Simulation summary

According to r2SCAN+rVV10, germylrubidium in R3m has a heat of formation of -0.17 eV/atom.
At the DFT-PBEsol level, SrPtBe2Si in I4mm shows a heat of formation of -0.43 eV/atom.
At the r2SCAN+U level, Fe2MoO4 in I41/a shows a heat of formation of -1.60 eV/atom.
At the DFT-PBE level, AlCuIr in P3m1 (remark: doubtful: it includes the strain energy of another functional's geometry) shows a heat of formation of -0.19 eV/atom.
According to DFT-r2SCAN, In6HoNa in Fm-3m has a heat of formation of -0.34 eV/atom.
According to DFT-r2SCAN, Sn4AuNa4Cs in I-4 has a heat of formation of -0.25 eV/atom.
According to rev-vdW-DF2, SnBr2F2 in I4/mmm has a heat of formation of -1.55 eV/atom.
According to r2SCAN+rVV10, ReMn3O6 in P21/c has a heat of formation of -1.90 eV/atom.
According to r2SCAN+rVV10, Rb4N5S2(N3) in Pmm2 has a heat of formation of -0.35 eV/atom.
At the DFT-r2SCAN level, V2TaH in P63/mmc shows a heat of formation of -0.17 eV/atom.
According to DFT-r2SCAN, Sm3SbO7 in Cmcm has a heat of formation of -3.17 eV/atom.
According to r2SCAN+U, MnBrCl in Pmn21 has a heat of formation of -1.42 eV/atom.
At the DFT-HSE06 level, hexagonal lanthanum oxysulfide shows a heat of formation of -3.33 eV/atom. As measured, it has a formation enthalpy of -1724 kJ/mol (powder, average of compiled experimental values).
At the DFT-r2SCAN level, RbLaO2 in R-3m shows a heat of formation of -2.84 eV/atom.
According to DFT-r2SCAN, TaLaRa2O6 in I4/m has a heat of formation of -3.32 eV/atom.
According to DFT-r2SCAN, InZr in P4/mmm has a heat of formation of -0.43 eV/atom.